First-principles data

GaS [Cm] / HISS / theoretical energy band gap: 2.65 eV; vs experiment: GaS (beta polytype, hexagonal, P63/mmc): band gap = 2.59 eV (77 K)